Computed values

| Crystal | Symmetry | Case | Theory | Remark | Result | measured |
|---|---|---|---|---|---|---|
| MgCu₂SiS₄ | #31 | ε_biax = -2.4% in the (010) plane | sX-LDA | - | calculated minimum direct band gap 3.148 eV | unstrained MgCu2SiS4 (Pmn21): band gap = 3.2 eV (powder, UV/Vis/NIR diffuse reflectance) |
| HgZn₂S₂Te | #156 | - | HISS | - | calculated minimum direct band gap 1.078 eV | - |
| In6TeSe2S3 | P3m1 | - | revPBE0 | - | calculated minimum direct band gap 1.387 eV | - |
| In2GaAlSb4 | P3m1 | - | HSE06 | doubtful | calculated minimum direct band gap 0.253 eV | - |
| AuPO2 | Pm | - | PBEsol+D3(BJ) | doubtful: the gap is so narrow that the bands may be crossed or inverted | calculated minimum direct band gap 1.129 eV | - |
| RbLiZrF6 | P312 | - | PBEsol | - | calculated minimum direct band gap 7.215 eV | - |
| LiS | #194 | - | WC | - | calculated minimum direct band gap 0.997 eV | - |
| CsLiHgTe₂ | #119 | - | HSE06 | - | calculated minimum direct band gap 1.510 eV | - |
| AuScS₂ | #166 | cell parameters taken from AuAlS₂ | r2SCAN | - | calculated minimum direct band gap 1.794 eV | - |
| C₂I₄O₂Pt₂ | #15 | external pressure of 1 GPa | GW (G0W0@r2SCAN) | - | calculated minimum direct band gap 3.128 eV | - |
| Ba₂La₂O₅ | #14 | ε_biax = -0.75% in the (001) plane | evGW0@r2SCAN | - | calculated minimum direct band gap 5.883 eV | - |
| CS₂ | #205 | - | HSE06 | - | calculated minimum direct band gap 4.178 eV; hole effective mass (harmonic mean over directions) 1.548 m0 | - |
| In₄AlGaN₆ | #6 | ε_[100] = +1%, uniaxial | HSE06 | - | calculated minimum direct band gap 1.213 eV; total energy per atom referenced to zero strain 0.861 meV atom⁻¹; stress along the uniaxial loading direction (positive for tension) 2.016 GPa | - |
| BaCF | #12 | ε_biax = +1.2% in the (001) plane | HSE06 | - | calculated minimum direct band gap 4.732 eV | - |
| baddeleyite-type TiO2 | P21/c | - | LDA | - | calculated minimum direct band gap 2.384 eV | TiO2 (anatase, I41/amd): smallest direct gap = 3.98 eV (experiment quoted from earlier work) |
| C2N2O6S2 | C2/c | at 6 GPa | TASK | - | calculated minimum direct band gap 4.491 eV | - |